First-principles data

Crystal	Symmetry	Functional	Theoretical E_g^dir [eV]	Theoretical band gap with SOC [eV]	experiment
barium aluminum borate difluoride	P6̄2c	HSE	8.40	8.29	optical gap = 7.52 eV (UV absorption edge)